Calculated properties

crystal  symmetry  system  theory  remark  result  experiment
NdTmS3  P21/m, No. 11  -  DFT-r2SCAN  -  elastic constant (C11) 136 GPa; elastic constant (C12) 51.8 GPa; elastic constant (C13) 56.2 GPa; elastic constant (C22) 158 GPa; elastic constant (C23) 54.9 GPa; elastic constant (C33) 136 GPa  -
ZnAu3  Pm-3m, No. 221  -  HSEsol  -  lowest optical phonon at the zone centre (negative if imaginary) 73.69 cm⁻¹  -
L12 ytterbium trialuminide  -  -  DFT-r2SCAN  metallic, and in good metals electrons carry most of the heat  bulk over shear modulus 1.06; longitudinal sound speed 5.49 km/s; transverse sound speed 3.55 km/s; mean sound speed 3.89 km/s; Debye temperature 438 K; minimum lattice thermal conductivity 1.0 W/(m K)  longitudinal speed of sound 5.88 km/s (polycrystal, 295 K, resonant ultrasound spectroscopy), transverse speed of sound 3.67 km/s (polycrystal, 295 K, resonant ultrasound spectroscopy), Debye temperature 453 K (polycrystal, from elastic constants, room-temperature sound speeds from resonant ultrasound spectroscopy)
BaCaCuSi3  Fmmm, No. 69  -  DFT-r2SCAN  -  quadrupole coupling size (Ca) 0.623 MHz; highest NQR line (Ca) 0.133 MHz; field gradient Vzz (Cu) 5.99 ×10²¹ V/m²; field gradient's asymmetry (Cu) 0.04; quadrupole coupling size (Cu) 31.9 MHz; highest NQR line (Cu) 15.9 MHz  -
C6Al2Cl10N2S4  P-1, No. 2  under 0.5 GPa  HSE06+D3(BJ)  -  calculated smallest direct gap 1.476 eV  -
ordered In0.25Ga0.75N  P-4m2, No. 115  -  DFT-PBEsol  without LO-TO splitting  top optical phonon 665 cm⁻¹  -
Ca2FeMoO6  Fm-3m, No. 225  -  LAK  doubtful: it includes the strain energy of another functional's geometry  energy of formation -2.41 eV per atom  -
PbBi7O8Cl8  P4mm, No. 99  without spin polarization  HSE06+D3  -  volume 18.1 Å³ per atom  -
Ba4Si2Te5Se3  P1, No. 1  -  r²SCAN and r²SCAN+rVV10  -  highest polar longitudinal frequency 416 cm-1  -
(100) strontium trisulfide surface  P-421m, No. 113  thickness t = 13.3 Å  DFT-HSE06  -  surface energy 0.35 J/m²  -
Sr3MoN4  C2/c  -  DFT-r2SCAN  -  net moment 0.00 μB per atom  -
KSi2P3  C2/c, No. 15  P-site C (CP), 8f lattice site located at 0.15, 0.32, 0.82  r²SCAN with HSE06 band edges  further charges may be stable  emission width at 300 K (electron capture at charge 0) 0.36 eV  -
Sr3BiN  Pm-3m  (110) surface, ending in half a plane of Sr over SrBiN, from the bulk band edges  DFT-HSE06  The ionisation energy lies outside the usual range, so it may be wrong  surface ionization energy 1.76 eV  -
As2Se2S  R-3m, No. 166  -  r²SCAN+rVV10  -  elastic constant (C11) 129 GPa; elastic constant (C12) 28.3 GPa; elastic constant (C13) 18.1 GPa; elastic constant (C33) 41.0 GPa; elastic constant (C44) 15.8 GPa; elastic constant (C14) -7.6 GPa  -
germanium(IV) oxide  P42/mnm, No. 136  Ag diffusing interstitially, rutile, q = +2, unpaired electrons: 1  DFT-r2SCAN  -  migration barrier (along [0 0 1]) 0.31 eV; upper bound on the migration barrier (in all three dimensions) 1.88 eV  -
TiNb6In2  C2/m  -  DFT-r2SCAN  -  mean Bader basin volume (Ti) 12.3 Å³; mean Bader basin volume (Nb) 18.8 Å³; mean Bader basin volume (In) 21.7 Å³  -
Au3GeSb  C2/m, No. 12  -  DFT-r2SCAN  -  states at Fermi level with spin-orbit coupling 0.31 per eV per atom  -
Ba3Mg2Ag2Au4  P-3m1  -  DFT-r2SCAN  -  unscreened plasma energy of free electrons 3.62 eV; least unscreened plasma energy over polarisations 2.73 eV; lowest plasmon 7.50 eV; plasmonic quality −ε1/ε2 at 633 nm 0.47; sunlight absorbed by an opaque piece 39 %; daylight through a 10 nm film 32 %  -
SC16 gallium monoarsenide  -  +2.25% (111) biaxial strain  bond-order (force field)  -  lowest optical phonon at the zone centre (negative if imaginary) 50.29 cm⁻¹  -
Na2SrCeO4  P2/m, No. 10  -  DFT-r2SCAN  -  energy above hull 30 meV/atom; cohesive energy 5.13 eV/atom; density 4.62 g/cm³  -
NaV2O4  C2/c, No. 15  -  r²SCAN+U  -  bulk modulus 83 GPa  -
RbPuSnTe3  P21/m  -  r²SCAN+rVV10  -  volume 39.2 Å³ per atom  -
AlCrW2O8  P2/c, No. 13  T/K = 600  r²SCAN+U  -  lattice thermal conductivity within one 100 nm grain (a) 4.1 W/(m K); lattice thermal conductivity within one 100 nm grain (b) 3.4 W/(m K); lattice thermal conductivity within one 100 nm grain (c) 3.6 W/(m K)  -
OsOF5  Pnma  -  r²SCAN+rVV10 shifted to the HSE06 gap  -  onset of direct absorption at 1 per μm 2.88 eV; calculated onset above band gap 0.14 eV; onset of direct absorption at 10 per μm 5.28 eV; direct absorption at 589 nm 0.00 per μm; efficiency of an ideal solar cell 0.5 μm thick by direct absorption 3.7 %  -